When Ti2P (space group P-62m, hexagonal) is calculated with r2SCAN, the interband ε2 (3 eV) is 14 and the interband ε2 (5 eV) is 9.3.
We ran Stillinger-Weber (force field) on Cd3Hg3TeS3Se2 (space group Cm) (remark: without LO-TO splitting) and found that its highest zone-center phonon frequency is 359 cm-1.
When cubic TaC(100) grown on cubic V3Ge(100) is calculated with r2SCAN+rVV10, the work of separation is 3.05 J/m², the shortest distance across is 1.94 Å and the contact potential is -0.0314 eV.
When In2Pt2Ba (space group I4/mmm, tetragonal) is calculated with r2SCAN, the nearest neighbours (Pt–Pt) is 2.71 Å, the nearest neighbours (Pt–In) is 2.77 Å and the nearest neighbours (Ba–Pt) is 3.50 Å.
We ran HSE06 on Fe on Hf's site in HfTiO4 (space group I41/a) and found that its transition level above valence band (+1/0) is 0.56 eV, its transition level below conduction band (+1/0) is 4.40 eV, its transition level above valence band (0/-1) is 0.64 eV, its transition level below conduction band (0/-1) is 4.32 eV, its transition level above valence band (-1/-2) is 3.10 eV and its transition level below conduction band (-1/-2) is 1.86 eV.
When CsAsCl6 (space group R-3m, rhombohedral) is calculated with r2SCAN (remark: doubtful), the hole mass (harmonic mean over directions) is 1.782 m_e.
We ran r2SCAN on Ir2Rh2CoCa2B4 (space group Fmmm, orthorhombic) and found that its formation energy is -0.63 eV/atom.
When La4P3F (space group Cmmm, orthorhombic) is calculated with r2SCAN+rVV10, the elastic constant (C44) is 31.8 GPa, the elastic constant (C55) is 57.6 GPa and the elastic constant (C66) is 28.3 GPa.
We ran PET-OMat-S (machine-learned potential) on LaRu2GeSi (space group I4mm) and found that its lowest optical phonon at the zone centre (negative if imaginary) is 108.9 cm⁻¹.
When CrTeSe4 (space group C2/m, monoclinic) (at 600 K) is calculated with r2SCAN+rVV10, the frequency below which heat is carried (50%) is 49 cm-1 and the frequency below which heat is carried (90%) is 99 cm-1.
We ran r2SCAN on Pt6RhSb (space group P4/mmm, tetragonal) and found that its states at Fermi level with spin-orbit coupling is 1.10 per eV per atom.
We ran rVV10 on C10H4N4S4 (space group P21/c) (at 2 GPa) and found that its volume is 11.6 Å³/atom. Experiment gives C10H4N4S4 (P21/c) at ambient pressure a volume of 13.06 Å³/atom (291 K, diffraction).
We ran r2SCAN on SnRh (space group P6/mmm, hexagonal) and found that its width of hyperbolic range is 0.91 eV and its mean interband ε2 from 800 to 2500 nm is 11.
When hexagonal TaSi2(10-11) grown on hexagonal NbAu2(10-10), lattice match 2 is calculated with r2SCAN+rVV10, the work of separation is 4.63 J/m², the shortest distance across is 2.50 Å and the contact potential is 0.565 eV.
When VMn3Br8 (space group R-3m, rhombohedral) is calculated with r2SCAN+U+rVV10, the formation energy is -1.25 eV/atom.
We ran HSEsol on Co2As (dicobalt arsenide) (space group I4/mmm, tetragonal) and found that its shear modulus (Hill average) is 108.7 GPa, its Young's modulus (Hill average) is 282.1 GPa, its highest zone-centre vibration of the computed cell is 351.9 cm⁻¹, its Poisson's ratio (Hill average) is 0.297, its longitudinal speed of sound in a polycrystal is 6.506 km/s and its transverse speed of sound in a polycrystal is 3.495 km/s.
We ran vdW-DF-cx on Sn2Sb2Te5 (space group P-3m1, trigonal) and found that its exfoliation energy is 25.7 meV/Å².
When NpI2Cl3 (space group Imm2, orthorhombic) is calculated with HSE06, the theoretical band gap is 0.62 eV.
We ran r2SCAN on 119Sn Mössbauer spectroscopy of VSnBa2O6 (space group I4/mmm, tetragonal) and found that its isomer shift against CaSnO3 or SnO2 (Sn) is 0.10 mm/s, its quadrupole splitting (Sn) is -0.67 mm/s, its field gradient Vzz (Sn) is 8.07 ×10²¹ V/m² and its field gradient's asymmetry (Sn) is 0.00.
When IrPTe (space group P2_1/c, monoclinic) (at 600 K) is calculated with r2SCAN, the lattice thermal conductivity is 19 W/(m K), the isotopically pure lattice thermal conductivity is 20 W/(m K), the lattice thermal conductivity in 100 nm grains is 11 W/(m K), the lattice thermal diffusivity is 9.0 mm²/s, the isochoric heat capacity is 2.08 MJ/(m³ K) and the heat capacity weighted anharmonic linewidth percent of frequency is 0.46.
When RhFeCaC2 (space group I-4m2, tetragonal) is calculated with r2SCAN, the field gradient Vzz (Rh) is 7.46 ×10²¹ V/m², the field gradient's asymmetry (Rh) is 0.47, the field gradient Vzz (C) is -1.32 ×10²¹ V/m² and the field gradient's asymmetry (C) is 0.22.
When BaGa2GeS6 (space group P1) is calculated with r2SCAN shifted to the HSE06 gap, the refractive index at 589 nm (at 34° from b) is 2.39, the refractive index at 589 nm (at 29° from a) is 2.39 and the refractive index at 589 nm (at 59° from c) is 2.45.
When NiCoSc2 (space group Amm2, orthorhombic) is calculated with r2SCAN, the states at the Fermi level per eV per atom of its element (Sc 3d) is 0.62, the states at the Fermi level per eV per atom of its element (Co 3d) is 0.79 and the states at the Fermi level per eV per atom of its element (Ni 3d) is 0.34.
When GaCoIr2 (space group Fm-3m, cubic) is calculated with r2SCAN, the net magnetic moment is 0.65 μB/atom.